Compound  Symmetry  Case  Method  Remark  Calculated lowest direct bandgap [eV]  observed
Ta2O5 (tantalum pentoxide)  No. 59  +0.75% [010] uniaxial strain  GLLB-SC  -  5.107  unstrained Ta2O5 (Amm2): band gap 4.0 eV (powder, diffuse reflectance)
PbFBr  P4/nmm  on the lattice of PbFCl  PBE  -  2.671  -
cubic magnesium silicide  -  +1% [111] uniaxial strain  LDA  doubtful: the gap is so narrow that the bands may be crossed or inverted  1.738  unstrained Mg2Si (Fm-3m): smallest direct gap 2.17 eV
TlCl  Fm-3m  -  PBE+SOC  -  2.327  TlCl (CsCl structure, Pm-3m): smallest direct gap 3.41 eV (4.2 K, X6+ to X6-)
w-boron nitride  -  pressure: 8 GPa  HSE06@PBE  -  10.09  BN (hexagonal (h-BN), P63/mmc): smallest direct gap 6.4 eV (film, 300 K, photocurrent spectroscopy)
KYS2  No. 166  pressure: 4 GPa  HSE06@PBE  -  3.925  -
zinc-blende copper(I) chloride  No. 216  -0.75% (110) biaxial strain  HSE06  -  2.343  unstrained CuCl (sphalerite, F-43m): band gap 3.4 eV (4.2 K, direct)
CaZn3O4  No. 215  -  HSE06@PBE  -  3.177  -
fluorite-type silica  -  -  HSE06@PBE  -  3.654  SiO2 (P42/mnm): optical gap 8.75 eV (single crystal, 290 K, optical absorption threshold)
BeZnSe2  No. 160  +0.5% (0001) biaxial strain  PBE0@PBE  -  4.120  -
rock-salt CaSe  Fm-3m  at 4 GPa  PBEsol  -  2.715  CaSe (NaCl type, Fm-3m) at ambient pressure: smallest direct gap 4.9 eV (single crystal, 2 K, direct gap at X point)
LaCuSe2  No. 166  -  PBEsol  -  2.179  -
In2NAs  No. 160  (11-20) face, thickness t = 7.7 Å  PW91  -  0.519  -
rock-salt RbF  Fm-3m  -  PW91  -  5.942  band gap 10.0 eV (approximate value)
CsBiSe2  No. 166  -  HSE06  -  2.026  -
rock-salt lithium iodide  -  +1% [001] uniaxial strain  revPBE  -  4.593  unstrained LiI (Fm-3m): band gap 5.9 eV
MgCdSTe  R3m  -  LDA  -  0.562  -
B2AsSb  No. 115  +3.6% (001) biaxial strain, out-of-plane dimension fixed  HSE06@PBE  -  1.171  -
zinc-blende copper(I) bromide  -  pressure: 1.5 GPa  GW (G0W0@PBE)  -  1.360  CuBr (F-43m) at ambient pressure: band gap 3.0 eV
Cs2TiBrICl4  I4mm  (100) surface, 11.1 Å film  r2SCAN  -  1.666  -
Bi3SbSe3Te3  Pm  sheet, 2 layers  LDA  -  0.541  -
Sr2PdO3  No. 71  -  PBE  -  0.627  -
tetragonal germanium dioxide  -  +1% (001) biaxial strain, out-of-plane dimension fixed  r2SCAN  -  2.059  unstrained GeO2 (rutile, P42/mnm): band gap 4.6 eV
LiZnN  F-43m  -  HSE06@PBE  -  1.935  band gap 1.98 eV (photoacoustic spectroscopy)
Pb2TiSnO6  No. 38  sheared by +3.6% between the [010] and [001] axes  PBE  doubtful: the cells may differ in a second way, such as a distortion that only some of them made, so their differences needn't come from the stated change  2.251  -
zinc-blende boron phosphide  No. 216  -4.5% (111) biaxial strain  PBE0  -  4.197  BP (F-43m): smallest direct gap 4.25 eV (film, photo- and electroreflectance)
Sr2NH (strontium nitride hydride)  No. 166  -  LDA  -  1.771  -
CaZnC2O6  R-3  -  HSE06@PBE  -  7.235  -
BeGa2O4  P21/m  +1.2% biaxial strain in the (001) plane  HSE06@PBE  -  4.433  -
SiGe  P3m1  -  rVV10  -  0.523  -
rhombohedral aluminum carbide  No. 166  +2.4% uniaxial deformation along [0001], cell otherwise fixed  HSE06  -  2.934  -
1T-tin disulfide  -  +1% (0001) biaxial strain  PBE+D3  -  1.092  unstrained SnS2 (P-3m1): smallest direct gap 2.88 eV (optical measurement)